First-principles data

1. Ga2CoFe5 [R3m]: r2SCAN magnetic moment 1.7 μB/atom
2. ScAs3S6 [P21/m], (10-1) slab, top layer As, then S and S: r2SCAN+rVV10 outer atoms move out from slab middle (As) 0.05 Å
3. ZnRh2Li3 [Fddd]: r2SCAN states at the Fermi level 0.38 per eV per atom
4. PtFeLa2O6 [P-1]: r2SCAN+U electrons per atom (filled shells, La 5d) 1.1, band centre from the valence band top (filled shells, La 5d) -4.28 eV, electrons per atom (filled shells, La 4f) 0.2, band centre from the valence band top (filled shells, La 4f) -3.34 eV, electrons per atom (filled shells, Fe 3d) 6.1, band centre from the valence band top (filled shells, Fe 3d) -3.54 eV
5. C22H30N12O8Zn [P-1]: r2SCAN+rVV10 mean Bader basin volume (Zn) 9.1 Å³, mean Bader basin volume (C) 8.8 Å³, mean Bader basin volume (O) 17.2 Å³, mean Bader basin volume (N) 12.7 Å³, mean Bader basin volume (H) 4.9 Å³
6. RhMnEuGe2 [I-4m2]: r2SCAN states at the Fermi level 0.74 per eV per atom
7. AgK6F12 [R-3]: r2SCAN mean Bader basin volume (K) 19.4 Å³, mean Bader basin volume (Ag) 12.9 Å³, mean Bader basin volume (F) 17.0 Å³
8. Rh5Ta3 [Cmmm]: r2SCAN bulk modulus 260 GPa
9. Al2Ir2CoMnHf2 [P-4m2]: r2SCAN field gradient's asymmetry (Hf) 0.84, field gradient Vzz (Mn) 0.32 ×10²¹ V/m², field gradient's asymmetry (Mn) 0.00
10. C6H10N4O4 [P-1]: r2SCAN+rVV10 elastic constant (C45) 0.6 GPa, elastic constant (C46) -1.5 GPa, elastic constant (C56) 0.5 GPa
11. CuNi6Sb [P-6m2]: r2SCAN volume 12 Å³/atom
12. GaTi7C8 [Fm-3m]: r2SCAN formation energy -0.6 eV/atom
13. RaSrGdBiO6 [C2/c]: r2SCAN formation energy -2.6 eV/atom
14. CaSr5Br12 [C2/m]: r2SCAN+rVV10 electron mass within layers 0.35 m_e, electron density of states mass 0.36 m_e, effective density of conduction states at 300 K 5.4e+18 per cm³, distance to the next conduction band 0.80 eV, hole mass 1.3 m_e, hole mass within layers 2.1 m_e
15. CaCdBeSO4F4 [Pmma]: a hybrid's calculation of manganese's light (HSE06 ΔSCF on r2SCAN+U's structure, scaled to measurement) energy of Mn²⁺'s emission 2.12 eV
16. Li6AuCd5 [Immm]: r2SCAN mean Bader basin volume (Li) 3.6 Å³, mean Bader basin volume (Au) 34.3 Å³, mean Bader basin volume (Cd) 30.1 Å³
17. AgNiF5 [C2/c]: r2SCAN+U magnetic moment 0.0 μB/atom
18. CsCl-type GaIr [Pm-3m], holes: r2SCAN with spin–orbit coupling (remark: The undoped crystal's own electrons and holes change the coefficient by 10 μV/K or more up to 10²¹ per cm³ at 300 K, up to 10²¹ at 600 K and up to 10²¹ at 900 K, and the second set's often at heavier doping and lower temperature too. Those values, of which some even have their sign reversed, hang on the overlap, and on giving electrons and holes the same relaxation time) Seebeck coefficient at 300 K (doping 1e+18 per cm³) 0 μV/K, Seebeck coefficient at 300 K (doping 1e+19 per cm³) 0 μV/K, Seebeck coefficient at 300 K (doping 1e+20 per cm³) 0 μV/K, Seebeck coefficient at 300 K (doping 1e+21 per cm³) 0 μV/K
19. heazlewoodite (nickel subsulfide): r2SCAN rms displacement along one axis at 298 K (Ni) 0.073 Å, rms displacement along one axis at 298 K (S) 0.070 Å
20. KAg2VCl6 [R3]: r2SCAN+U+rVV10 site moments (V) 1.76 μB
21. RhZnF6 [P-31c]: r2SCAN mean Bader charge (Zn) 1.58 e, mean Bader charge (Rh) 2.05 e, mean Bader charge (F) -0.60 e
22. ZnMg3O4 [Pmmm], N substituting for O, 2s site at (0.5, 0, 0.24): HSE06 transition level above valence band (+1/0) 0.69 eV, transition level below conduction band (+1/0) 4.18 eV, transition level above valence band (0/-1) 1.58 eV, transition level below conduction band (0/-1) 3.30 eV
23. AgLaSrS3 [C2/m]: r2SCAN+rVV10 elastic constant (C46) -2.9 GPa
24. Ag3Sc2La3 [Immm]: r2SCAN site moments (Sc) 0.26 μB
25. ZnAs2(100)/NaInS2(10-14): r2SCAN+rVV10 work of separation 0.38 J/m², shortest distance across 2.53 Å, interface dipole 0.45 eV
26. Fe2Ni [C2/m]: r2SCAN formation energy 0.0 eV/atom
27. Rh3Sb [Pm-3m]: G0W0@r2SCAN lifetime of electrons at 2 eV by G0W0 6.5 fs, inelastic mean free path of electrons at 2 eV by G0W0 3.7 nm, inelastic mean free path of electrons at 5 eV by G0W0 3.0 nm, lifetime of holes at 2 eV by G0W0 3.1 fs, inelastic mean free path of holes at 2 eV by G0W0 1.0 nm
28. Ni9Mg2Pr [R-3m]: r2SCAN (remark: 4f moments left out) magnetic moment 0.3 μB/atom
29. BaCN2 [R-3c], Ba vacancy: r2SCAN with HSE06 band edges (remark: further charges may be stable; By its imaginary polar vibration the perfect crystal would distort at 0 K, and these numbers are for the undistorted form) transition level above valence band (-1/-2) 1.55 eV, transition level below conduction band (-1/-2) 1.74 eV
30. AlAu4La2Ge3 [P-4m2]: r2SCAN formation energy -0.7 eV/atom
31. CuNiSc6 [I4/mmm]: r2SCAN mean Bader charge (Sc) 0.68 e, mean Bader charge (Ni) -2.15 e, mean Bader charge (Cu) -1.92 e
32. soddyite (U2SiO8·2H2O): r2SCAN shifted to the HSE06 gap onset of direct absorption at 1 per μm 4.12 eV, calculated onset above band gap 0.05 eV, onset of direct absorption at 10 per μm 4.23 eV, direct absorption at 589 nm 0.00 per μm, efficiency of an ideal solar cell 0.5 μm thick by direct absorption 0.0 %